At the r2SCAN level, the 119Sn Mössbauer spectrum of Mg₁₅Sn (#187) shows a Sn Mössbauer isomer shift with respect to CaSnO₃ or SnO₂ of 2.28 mm/s, a tin quadrupole splitting Δ of -0.28 mm/s, a zz component of the Sn electric-field-gradient tensor in its principal axis system of 3.32 ×10²¹ V/m² and an EFG asymmetry (Sn) of 0.00.
According to r2SCAN, Y₂Ni₃RhSi₄ (#115) has a Ni–Si nearest-neighbor distance of 2.30 Å, a Rh–Si nearest-neighbor distance of 2.38 Å and an Y–Ni nearest-neighbor distance of 3.00 Å.
At the r²SCAN+rVV10 level, Ba2Ca2BiAsO (I4mm) (at 600 K) shows a v_median of heat carriers along the axis of largest κ of 1.9 km/s and a median lifetime of the phonons responsible for heat conduction along the easiest heat-flow direction of 5.8 ps.
According to r²SCAN+D3, Ge₁₀As₁₃Te₂₃.₉Se₅₃.₁ glass (at.%) (remark: a learned potential made the glass) has a formation energy E_f of -0.031 eV atom⁻¹.
According to r²SCAN+rVV10, Li₂(NH₃)₈Te₂ (#2) has a shear modulus of 5 GPa and a modulus of elasticity of 14 GPa.
At the LDA level, C15 ZrCo₂ (remark: doubtful: it includes the strain energy of another functional's geometry) shows a formation energy from the elements of -0.37 eV atom⁻¹. In experiments on it, the formation enthalpy is -107 kJ/mol, or -0.371 eV/atom (298 K, direct synthesis calorimetry).
According to HSE06 with spin–orbit coupling, hole-type charge carriers in orthorhombic ZnGeN₂ has a thermoelectric power at 600 K and a carrier density of 1e+18 cm⁻³ of 698 uV/K, a thermoelectric power at 600 K and a carrier density of 1e+19 cm⁻³ of 500 uV/K, a thermoelectric power at 600 K and a carrier density of 1e+20 cm⁻³ of 308 uV/K and a thermoelectric power at 600 K and a carrier density of 1e+21 cm⁻³ of 143 uV/K.
At the r2SCAN level, W₂Si (#140) shows a ρ(300 K) for 8 nm × 8 nm wire from r2SCAN of 21.9 μΩ·cm.